At the r²SCAN level, glassy gallium silicon oxide (Si/(Ga+Si) = 0.29) (remark: a learned potential made the glass) shows an ε(0) of 8.358.

At the r2SCAN+rVV10 level, triclinic C12H20AuF6N4Sb (P-1) shows an energy separation ΔE to the next valence band of 0.36 eV.

At the PBEsol level, rhombohedral ZnRhF6 (R-3) (+1.6% biaxial strain in the (0001) plane) (remark: without LO-TO splitting) shows a highest optical phonon frequency at Γ of 599 1/cm.

At the r2SCAN+U level, monoclinic CuMgMn3O8 (C2/m) shows a copper site moment of -0.72 μ_B.

At the r2SCAN+U level, monoclinic nickel oxalate (P2_1/c) (remark: without LO-TO splitting) shows a highest optical phonon frequency at Γ of 1643 1/cm.

At the r²SCAN level, Ag3NpSe4 (C2/m) shows a neptunium site moment of 3.09 μ_B.

At the r2SCAN+rVV10 level, monoclinic KAuHfTe3 (P2_1/m) shows a mean K Bader volume of 21.3 Å³, a mean Au Bader volume of 24.0 Å³, a mean Hf Bader volume of 14.7 Å³ and a mean Te Bader volume of 39.5 Å³.

According to PET-MAD-S 1.6+D3(BJ) (machine-learned potential), a 2D sheet of monoclinic ordered MoS0.5Se0.5Te (C2/m) (1 layer) has a cleavage energy of 0.43 J/m².

At the HSE06 level, migration of the aluminum interstitial in diamond-cubic carbon (q=+3) shows a migration energy (E_m) for three-dimensional transport of 1.96 eV.

According to r²SCAN, MoNi4Rh (C2/m) has a partial DOS of Mo 4d states at E_F per eV and Mo atom of 1.02, a partial DOS of Ni 3d states at E_F per eV and Ni atom of 0.76 and a partial DOS of Rh 4d states at E_F per eV and Rh atom of 1.01.

At the r2SCAN+rVV10 and r2SCAN level, trigonal ordered Mg0.5Zn0.5Se (P3m1) shows a largest longitudinal piezoelectric stress constant of 0.25 C/m2, a maximum longitudinal piezoelectric strain constant of 5.9 pC/N, a maximum shear piezoelectric coefficient d of 10.8 pC/N, a hydrostatic charge coefficient d_h (absolute value) of 0.4 pC/N, a largest longitudinal piezoelectric voltage constant of 80.8 mV m/N and a highest thickness coupling coefficient k_t² of 1.0 %.

At the r²SCAN level, ScZrAl (P4/nmm) shows an absorption cross section per unit volume of a small sphere in water from 400 to 700 nm of 17 μm²/μm³ and an absorption cross section per unit volume of a small sphere in water from 700 to 1350 nm of 5.5 μm²/μm³.

According to PBEsol, CaAgBiO4 (I-4) (remark: doubtful: the cell is unstable against strain in DFT) has an elastic modulus C11 of 31.80 GPa, an elastic modulus C12 of 35.75 GPa, an elastic modulus C13 of 47.57 GPa, an elastic modulus C33 of 72.86 GPa and an elastic modulus C44 of 5.86 GPa.

At the HSE06 level, orthorhombic tantalum ditelluride (Fmm2) shows a calculated E_gap of 0.21 eV. Experiment gives TaTe2 (C2/m) a band gap of 0 eV (metallic, no gap).

According to r²SCAN, monoclinic LaYC4 (C2/m) has a V_zz(La) of -16.9 ×10²¹ V/m², a η_Q(La) of 0.37, a magnitude of the La quadrupole coupling constant of 84.1 MHz, a highest nuclear quadrupole resonance frequency of lanthanum of 17.8 MHz, a V_zz(Y) of -13.1 ×10²¹ V/m² and a η_Q(Y) of 0.12.

At the r²SCAN level, the 119Sn Mössbauer effect in tetragonal BaZn2InSn (P4/nmm) shows a Sn isomer shift δ (vs. CaSnO3 or SnO2) of 1.88 mm/s, a tin quadrupole splitting Δ of -0.12 mm/s, a V_zz(Sn) of 1.44 ×10²¹ V/m² and a η_Q(Sn) of 0.00.